DFT results

Measurements on RbNbO3 (P-1) find a volume of 17.24 Å³/atom (diffraction). Within r2SCAN+rVV10, tetragonal rubidium niobate (P4mm) is found to have a volume of 13.6 Å³ per atom. In experiments on InP (F-43m), the volume is 25.41 Å³/atom (diffraction). zinc-blende InP (F-43m) was studied in Vashishta (force field), where its volume equals 25.3 Å³ per atom. Within rev-vdW-DF2, rhombohedral YAlTe₃ (R3m) is found to have a volume of 33.0 Å³ per atom. Within r2SCAN, orthorhombic MgRuB₄ (Cmmm) is found to have a volume of 9.3 Å³ per atom. rhombohedral Sc₂CO (R-3m) was studied in HSE06+D3, where its volume equals 11.5 Å³ per atom. Within r2SCAN, monoclinic Rb₂TlGaTe₄ (C2/c) is found to have a volume of 40.8 Å³ per atom. orthorhombic BaCuScSe₃ (Cmcm) was studied in PBE, where its volume equals 24.4 Å³ per atom. hexagonal ordered Sr₀.₅Ca₀.₅As (P6₃/mmc) was studied in r2SCAN, where its volume equals 28.8 Å³ per atom. cubic ordered CuBr₀.₇₅Cl₀.₂₅ (P-43m) was studied in PBEsol, where its volume equals 21.0 Å³ per atom. Within r2SCAN, tetragonal NaCoAlH₅ (P4/nmm) is found to have a volume of 8.0 Å³ per atom. Experiment gives MnRuAs (P-62m) a volume of 14.76 Å³/atom (diffraction). hexagonal MnRuAs (P-62m) was studied in r2SCAN+rVV10, where its volume equals 14.6 Å³ per atom. Within r2SCAN, hexagonal ReFeP (P-62m) is found to have a volume of 11.8 Å³ per atom. Experimentally, ScS (Fm-3m) has a volume of 17.23 Å³/atom (diffraction). ScS (P63/mmc) was studied in PBEsol, where its volume equals 17.2 Å³ per atom. tetragonal TiHfCO (P4/mmm) was studied in PBE, where its volume equals 11.0 Å³ per atom. Within PBE, tetragonal LiMn₂CuN (P4/mmm) is found to have a volume of 11.1 Å³ per atom. rhombohedral AcSBr (R-3m) was studied in r2SCAN+rVV10, where its volume equals 31.6 Å³ per atom. orthorhombic K₂UO₃(O₂) (Immm) was studied in r2SCAN+rVV10, where its volume equals 16.6 Å³ per atom. Experimentally, unstrained NaCl (Fm-3m) has a volume of 22.42 Å³/atom (295 K, diffraction). rocksalt table salt (Fm-3m) (+0.8% [110] uniaxial strain) was studied in PBEsol, where its volume equals 22.0 Å³ per atom. trigonal AlBN₂ (P3m1) was studied in PBEsol, where its volume equals 8.2 Å³ per atom. trigonal ordered Ta₀.₅Nb₀.₅P (P3m1) was studied in PBE, where its volume equals 19.7 Å³ per atom. Within PBE+D3, tetragonal BaRhN (P4/mmm) is found to have a volume of 21.0 Å³ per atom. Within LAK, AlB2-type NbB2 (P6/mmm) (at 4 GPa) is found to have a volume of 9.3 Å³ per atom. Experiment gives Nd2Ti2O7 (P21) a volume of 12.25 Å³/atom (diffraction). Within r2SCAN, monoclinic neodymium dititanate (P2₁/c) is found to have a volume of 12.4 Å³ per atom. Within r2SCAN, Mg3CdTa2O9 (P3c1) is found to have a volume of 11.3 Å³ per atom.